When CuAl2-type FeGe2 (under biaxial strain of +2.4% in the (110) plane, other dimensions fixed) is calculated with PBEsol+DMFT, the Sommerfeld coefficient is 36.84 mJ/(mol K²).
When rhombohedral Ca2GaAl3 (space group R-3m) is calculated with r2SCAN, the hull distance is 22 meV/atom, the E_coh per atom is 3.36 eV per atom, the D(EF) is 0.41 per eV per atom, the bare electronic specific heat coefficient γ is 5.76 mJ/(mol K²) and the ρ is 3.06 g cm⁻³.
We ran r²SCAN, harmonic, at constant volume on perovskite SrBiO3 and found that its r2SCAN harmonic phonon heat capacity at 298 K is 108.0 J/(mol K).
We ran r2SCAN on monoclinic PbV4Se8 (space group C2/m) and found that its hull distance is 24 meV/atom, its E_coh per atom is 4.08 eV per atom, its D(EF) is 0.37 per eV per atom, its bare electronic specific heat coefficient γ is 11.3 mJ/(mol K²), its ρ is 5.48 g cm⁻³ and its heat of formation with spin-orbit effects included is -0.849 eV per atom.
We ran r2SCAN on tetragonal SrRu2As2 (space group I4/mmm) and found that its hull distance is 0.0 meV/atom, its E_coh per atom is 4.79 eV per atom, its D(EF) is 0.33 per eV per atom, its bare electronic specific heat coefficient γ is 3.85 mJ/(mol K²) and its ρ is 7.34 g cm⁻³. In experiments on SrRu2As2 (I4/mmm), the Sommerfeld coefficient is 4.1 mJ/(mol K²) (below 8 K, from the heat capacity, on a polycrystal).
When NiHf2N2 (space group I4/mmm) is calculated with r2SCAN, the hull distance is 0.0 meV/atom, the E_coh per atom is 6.95 eV per atom, the D(EF) is 0.33 per eV per atom, the bare electronic specific heat coefficient γ is 3.90 mJ/(mol K²), the ρ is 12.62 g cm⁻³ and the heat of formation with spin-orbit effects included is -1.556 eV per atom.
We ran PBEsol+DMFT on orthorhombic HfTi2WN4 (space group Pmm2) and found that its Sommerfeld coefficient is 8.360 mJ/(mol K²).
We ran r2SCAN on monoclinic La3InSn3 (space group C2/m) and found that its hull distance is 51 meV/atom, its E_coh per atom is 4.24 eV per atom, its D(EF) is 0.72 per eV per atom, its bare electronic specific heat coefficient γ is 11.83 mJ/(mol K²), its ρ is 6.84 g cm⁻³ and its heat of formation with spin-orbit effects included is -0.819 eV per atom.
When cubic SrCa3O4 (space group Pm-3m) is calculated with r2SCAN, the lattice vibrational entropy at 50 K is 6.4 J/(mol K), the lattice vibrational entropy at 100 K is 37.6 J/(mol K), the lattice vibrational entropy at 200 K is 116.0 J/(mol K), the lattice vibrational entropy at 298 K is 180.0 J/(mol K), the lattice vibrational entropy at 600 K is 308.8 J/(mol K) and the lattice vibrational entropy at 1000 K is 408.0 J/(mol K).
We ran r2SCAN on tetragonal LaCoAs2 (space group P4/nmm) and found that its hull distance is 111 meV/atom, its E_coh per atom is 4.51 eV per atom, its D(EF) is 0.52 per eV per atom, its bare electronic specific heat coefficient γ is 4.92 mJ/(mol K²) and its ρ is 7.12 g cm⁻³.
When Ta2Sb2S7 (space group Imm2) is calculated with r²SCAN+rVV10, the CV at 50 K is 64 J/(mol K), the CV at 100 K is 138 J/(mol K), the CV at 200 K is 218 J/(mol K), the CV at 298 K is 246 J/(mol K), the CV at 600 K is 267 J/(mol K) and the CV at 1000 K is 272 J/(mol K).
We ran r²SCAN+U on FeScF6 (space group R-3) and found that its CV at 50 K is 30.4 J/(mol K), its CV at 100 K is 80.8 J/(mol K), its CV at 200 K is 140.0 J/(mol K), its CV at 298 K is 166.4 J/(mol K), its CV at 600 K is 189.6 J/(mol K) and its CV at 1000 K is 196.0 J/(mol K).
When Ba5LaSe6 (space group C2/m) is calculated with r²SCAN+rVV10, the hull distance is 20 meV/atom, the E_coh per atom is 4.99 eV per atom, the D(EF) is 0.24 per eV per atom, the bare electronic specific heat coefficient γ is 7.0 mJ/(mol K²) and the ρ is 5.24 g cm⁻³.
We ran r2SCAN on L12 NbRh3 and found that its CV at 50 K is 20.8 J/(mol K), its CV at 100 K is 61.6 J/(mol K), its CV at 200 K is 87.6 J/(mol K), its CV at 298 K is 94.0 J/(mol K), its CV at 600 K is 98.4 J/(mol K) and its CV at 1000 K is 99.2 J/(mol K).
We ran r2SCAN on Ba3Si23 (space group Pm-3n) and found that its hull distance is 54 meV/atom, its E_coh per atom is 4.47 eV per atom, its D(EF) is 0.45 per eV per atom, its bare electronic specific heat coefficient γ is 27.8 mJ/(mol K²) and its ρ is 3.25 g cm⁻³.
When monoclinic Sr2MnUO6 (space group P21/c) is calculated with r²SCAN+U, the lattice vibrational entropy at 50 K is 20 J/(mol K), the lattice vibrational entropy at 100 K is 71 J/(mol K), the lattice vibrational entropy at 200 K is 171 J/(mol K), the lattice vibrational entropy at 298 K is 249 J/(mol K), the lattice vibrational entropy at 600 K is 407 J/(mol K) and the lattice vibrational entropy at 1000 K is 531 J/(mol K).
We ran PBEsol+DMFT on Mo2Si (space group P-31m) (+1.5% biaxial strain in the (0001) plane) and found that its Sommerfeld coefficient is 3.042 mJ/(mol K²).
We ran PBEsol+DMFT on Hf6NiAl2 (space group P-62m) and found that its Sommerfeld coefficient is 21.888 mJ/(mol K²).
We ran PBEsol+DMFT on LaCoAl4 (space group Cmcm) and found that its Sommerfeld coefficient is 6.210 mJ/(mol K²).
When trigonal SrAg2S2 (space group P-3m1) is calculated with r2SCAN, the lattice vibrational entropy at 50 K is 37.5 J/(mol K), the lattice vibrational entropy at 100 K is 87.5 J/(mol K), the lattice vibrational entropy at 200 K is 159.5 J/(mol K), the lattice vibrational entropy at 298 K is 206.0 J/(mol K), the lattice vibrational entropy at 600 K is 291.0 J/(mol K) and the lattice vibrational entropy at 1000 K is 354.5 J/(mol K).
We ran r2SCAN on orthorhombic MnFe5Al4 (space group Pmm2) and found that its hull distance is 81 meV/atom, its E_coh per atom is 4.26 eV per atom, its D(EF) is 0.47 per eV per atom, its bare electronic specific heat coefficient γ is 11.2 mJ/(mol K²) and its ρ is 5.73 g cm⁻³.
We ran PET-MAD, anharmonic (SCPH), at 300 K, on a structure that the potential relaxed and DFT didn't on tetragonal Hf2NbIn (space group P4/mmm) (temperature: 300) and found that its V(300 K) from SCPH with an ML potential is 21.04 Å^3/atom and its lattice vibrational entropy at T = 300 K (SCPH, ML force field) is 164.0 J/(mol K).
When amorphous Zn58Sn30Ga12 oxide is calculated with r²SCAN+rVV10 (remark: a learned potential made the glass), the vibrational entropy S_vib at 300 K is 2.62 k_B per atom and the energy of zero-point motion is 63.0 meV/atom.
We ran r2SCAN on monoclinic Cu3Se2Br (space group Cc) and found that its hull distance is 16 meV/atom, its E_coh per atom is 3.26 eV per atom, its D(EF) is 0.66 per eV per atom, its bare electronic specific heat coefficient γ is 9.30 mJ/(mol K²) and its ρ is 5.61 g cm⁻³.
When tetragonal HfTiAg2(110) surface (space group P4mm) (d_slab = 4.7 Å) is calculated with PBEsol+DMFT, the Sommerfeld coefficient is 21.192 mJ/(mol K²).
When cubic CaLaPdGa (space group F-43m) is calculated with r2SCAN, the hull distance is 105 meV/atom, the E_coh per atom is 3.86 eV per atom, the D(EF) is 0.74 per eV per atom, the bare electronic specific heat coefficient γ is 6.92 mJ/(mol K²) and the ρ is 6.02 g cm⁻³.
When monoclinic Ag2MnSb2S6 (space group C2/m) is calculated with r2SCAN, the hull distance is 56 meV/atom, the E_coh per atom is 3.24 eV per atom, the D(EF) is 0.34 per eV per atom, the bare electronic specific heat coefficient γ is 8.8 mJ/(mol K²), the ρ is 5.06 g cm⁻³ and the heat of formation with spin-orbit effects included is -0.343 eV per atom.
When tetragonal MnPt5Au2 (space group I4/mmm) is calculated with r2SCAN, the hull distance is 40 meV/atom, the E_coh per atom is 5.04 eV per atom, the D(EF) is 0.62 per eV per atom, the bare electronic specific heat coefficient γ is 11.68 mJ/(mol K²), the ρ is 18.83 g cm⁻³ and the heat of formation with spin-orbit effects included is -0.216 eV per atom.
When rhombohedral Li3LaS3 (space group R-3) is calculated with r²SCAN, harmonic, at constant volume, the r2SCAN harmonic phonon heat capacity at 298 K is 154.7 J/(mol K).
We ran r2SCAN on tetragonal Ca3ScSe4 (space group P4/mmm) and found that its hull distance is 56 meV/atom, its E_coh per atom is 4.69 eV per atom, its D(EF) is 0.28 per eV per atom, its bare electronic specific heat coefficient γ is 5.28 mJ/(mol K²) and its ρ is 4.08 g cm⁻³.
We ran r2SCAN on Sc7In3N2 (space group Cmmm) and found that its hull distance is 34 meV/atom, its E_coh per atom is 4.86 eV per atom, its D(EF) is 0.47 per eV per atom, its bare electronic specific heat coefficient γ is 13.3 mJ/(mol K²) and its ρ is 5.11 g cm⁻³.
When La4Pb3 (space group I-43d) is calculated with r2SCAN, the CV at 50 K is 112.7 J/(mol K), the CV at 100 K is 154.7 J/(mol K), the CV at 200 K is 169.4 J/(mol K), the CV at 298 K is 172.2 J/(mol K), the CV at 600 K is 174.3 J/(mol K) and the CV at 1000 K is 174.3 J/(mol K).